Task: estimate the GW (G₀W₀@PBE) result for marshite (CuI).
Answer: theoretical E$_{gap}$ 2.03 eV
Experimentally, it has a band gap of 3.0 eV.

Q: What does PBE give for the W-Ni-Be compound W$_{2}$Ni$_{3}$Be (space group P6$_{3}$/mmc)?
A: The formation energy per atom is -0.13 eV atom⁻¹.

Q: What does PET-OMAD-S (machine-learned potential) give for half-Heusler MgPtSb (space group F-43m)?
A: The B$_{0}$ is 95 GPa.

Task: estimate the HSE06 result for the barium lanthanum tantalum oxide Ba$_{2}$LaTaO$_{6}$ (space group C2/m).
Answer: total magnetic moment per atom 0.00 μ_B/atom

Q: What does r²SCAN give for the rubidium iridium arsenide Rb$_{2}$IrAs$_{2}$ (space group Amm2)?
A: The largest site-resolved magnetic moment is 0.37 μ_B, the volume magnetization μ$_{0M}$ is 0.00 T and the energy advantage of parallel spin alignment over the best alternative arrangement is -6 meV per magnetic atom.

Task: estimate the a learned potential, at 300 K with vibrations, on a structure that the potential relaxed and DFT didn't result for PrPd2Hg6Bi (space group I4/mmm).
Answer: vibrationally corrected equilibrium volume at 300 K (machine learning interatomic potential) 23.20 Å^3/atom

Q: What does r²SCAN give for ZnP$_{2}$O$_{6}$ (space group I-42m)?
A: The formation energy per atom is -2.19 eV atom⁻¹.
When ZnP2O6 (phase not stated) is measured, the formation enthalpy is -497.9 kcal/mol, or -2.399 eV/atom (single crystal, 298.15 K).

Task: estimate the r²SCAN result for Lu$_{6}$Ge$_{4}$O$_{17}$ (space group P2/c).
Answer: ρ$_{calc}$ 7.31 g/cm³, energy relative to competing phases 14 meV/atom and cohesion energy 6.34 eV atom⁻¹

Task: estimate the HSE06 result for the sodium lithium selenide Na$_{2}$LiSe$_{3}$ (space group P1).
Answer: mean atomic volume 24.5 Å^3/atom

Task: estimate the Boltzmann equation in PET-MAD, on a structure that the potential relaxed and DFT didn't result for the potassium lanthanum selenide KLaSe$_{2}$ (space group I4$_{1}$/amd) (temperature: 300).
Answer: direction-averaged lattice thermal conductivity at 300 K from the phonon BTE with a machine-learning interatomic potential 2.94 W m⁻¹ K⁻¹, BTE-calculated κ$_{latt}$ in the direction of easiest heat flow at 300 K (ML interatomic potential) 3.43 W m⁻¹ K⁻¹, lattice thermal conductivity along the least conductive direction at 300 K (BTE, machine-learned potential) 1.95 W m⁻¹ K⁻¹, κ$_{L}$,max/κ$_{L}$,min at 300 K (MLIP, BTE) 1.76, isotopically pure mean κ$_{L}$ at 300 K (MLIP, BTE) 2.98 W m⁻¹ K⁻¹ and mean frequency-normalised phonon linewidth at 300 K from MLIP-based Boltzmann transport 2.6 %

Task: estimate the r²SCAN+U result for the barium manganese technetium oxide Ba$_{2}$MnTcO$_{6}$ (space group R-3m).
Answer: mean atomic volume 12.9 Å^3/atom

Task: estimate the an independent-particle absorption spectrum (r²SCAN, shifted to HSE06's gap) result for the sodium niobium sulfide Na$_{3}$NbS$_{4}$ (space group I-43m).
Answer: birefringence Δn at 589 nm 0.000, refractive index n (λ = 589 nm) 2.49 and theoretical optical absorption edge minus bandgap 0.00 eV

Q: What does r²SCAN+rVV10 give for MgZn2S3 (space group Cmc21)?
A: The formation energy per atom is -1.19 eV atom⁻¹.

Q: What does PBEsol give for MnVCS (space group P3m1)?
A: The density of states within about 0.4 eV of the Fermi energy is 0.739 states/eV per atom, the spin polarization P close to the Fermi level is 8.64 % and the maximum atom-resolved spin moment is 1.908 μ_B.

Q: What does r²SCAN+rVV10 give for AgSnSb2Te5 (space group P3m1)?
A: The ρ$_{calc}$ is 6.84 g/cm³, the cohesion energy is 2.84 eV atom⁻¹ and the total DOS at the Fermi energy is 0.484 per eV per atom.

Q: What does r²SCAN+rVV10 give for ilmenite NaSbO$_{3}$?
A: The total magnetic moment per atom is 0.00 μ_B/atom.

Task: estimate the r²SCAN result for the Li-Ba-Sn compound Li$_{12}$BaSn (space group Fm-3c).
Answer: mean atomic volume 24.7 Å^3/atom

Task: estimate the r²SCAN+rVV10 result for LaZnNS (space group Cmc2$_{1}$).
Answer: ρ$_{calc}$ 6.00 g/cm³ and cohesion energy 4.88 eV atom⁻¹

Task: estimate the the free ion's multiplets result for the Sm-Cu-Bi compound Sm$_{5}$CuBi$_{3}$ (space group P6$_{3}$/mcm).
Answer: μ$_{eff}$ (free f ion, 300 K) 1.6 μ_B

Q: What does PBE give for the Y-Ru compound YRu$_{2}$ (space group P6$_{3}$/mmc)?
A: The formation energy per atom is -0.30 eV atom⁻¹.

Q: What does PBEsol+DMFT at 600 K with no U on the anions give for the cesium copper cadmium fluoride CsCu$_{3}$CdF$_{12}$ (space group R-3m) (double counting: following, kelvin: 600)?
A: The relative DMFT spectral weight of the magnetic ions at the poorer gap edge (taken as 0 for no gap or a gap set by a wide band) is 0.0 %.

Q: What does PBEsol give for ordered In$_{0.75}$Al$_{0.25}$Sb (space group P-43m)?
A: The G$_{H}$ is 22.36 GPa, the Hill-averaged Young's modulus is 57.56 GPa, the c$_{11}$ is 65.24 GPa, the c$_{12}$ is 35.02 GPa, the c$_{44}$ is 29.08 GPa and the Poisson's ratio (Voigt–Reuss–Hill average) is 0.287.

Q: What does r²SCAN, of the electrons alone, at long wavelengths give for the sodium calcium lanthanum nitride NaCaLaN$_{2}$ (space group P3m1)?
A: The linear birefringence is 0.143 and the RI is 2.526.

Q: What does PBEsol give for Ti$_{2}$NbCN$_{2}$ (space group I4/mmm)?
A: The density of states within about 0.2 eV of the Fermi energy is 0.344 states/eV per atom, the G$_{H}$ is 205.4 GPa, the Hill-averaged Young's modulus is 502.9 GPa, the c$_{11}$ is 564.0 GPa, the c$_{12}$ is 230.4 GPa and the c$_{13}$ is 114.9 GPa.

Q: What does PBEsol0 give for C substituting for N (next to 2 Al) in YScAl4N6 (space group Cm) (5.56% C) (remark: doubtful)?
A: The theoretical max. energy gap near E$_{F}$ is 2.385 eV.

Q: What does PBE give for cubic BAs (space group F-43m)?
A: The theoretical E$_{gap}$ is 1.20 eV.
Experiment gives it a band gap of 1.82 eV (cubic (zinc blende), single crystal, 300 K, UV-visible absorption).

Q: What does r²SCAN give for Mn5NiGa3 (space group C2/m)?
A: The formation energy per atom is -0.22 eV atom⁻¹.

Q: What does PBEsol give for rhombohedral BaTiO$_{3}$ ([0001] axis strained uniaxially by +3%) (remark: doubtful)?
A: The conduction-band effective mass is 1.19 m0.
In the lab, unstrained BaTiO3 (P4mm) shows an electron mass of 6.5 m_e.

Task: estimate the a thermal average over PBEsol's bands (fitted to HSE06's) result for β-GaSe (space group P6$_{3}$/mmc) (carriers: electrons).
Answer: electron conductivity effective mass (HSE06) 0.197 m0

Q: What does r²SCAN give for the (010) surface of Ta-W-Mo compound Ta$_{3}$WMo$_{2}$ (space group Amm2) (film 6.4 angstroms in thickness)?
A: The density of states within about 0.2 eV of the Fermi energy is 1.096 states/eV per atom.

Q: What does MEAM (force field) give for Mo (space group Im-3m) (at 15 GPa)?
A: The mean atomic volume is 14.8 Å^3/atom.
Measurements on Mo (Im-3m) at ambient pressure find a volume of 15.57 Å³/atom (diffraction).

Q: What does PBE give for EuMg2 (space group P63/mmc)?
A: The mean atomic volume is 29.1 Å^3/atom.
When EuMg2 (P63/mmc) is measured, the volume is 30.40 Å³/atom (diffraction).